First-principles data

[r2SCAN] La₅Pb₄ [Pnma]: energy above hull (E_hull) = 2 meV/atom, cohesion energy = 4.27 eV per atom, density of states at the Fermi energy = 0.37 per eV per atom, bare Sommerfeld coefficient = 7.74 mJ/(mol K²), calculated density = 8.08 g cm⁻³, DFT+SOC formation energy = -0.866 eV per atom; vs observed: formation enthalpy = -621.3 kJ/mol (300 K, direct isoperibol calorimetry)
[r2SCAN] Cu₆Zn₆Zr [Immm]: energy above hull (E_hull) = 12 meV/atom, cohesion energy = 3.07 eV per atom, density of states at the Fermi energy = 0.44 per eV per atom, bare Sommerfeld coefficient = 13.4 mJ/(mol K²), calculated density = 8.23 g cm⁻³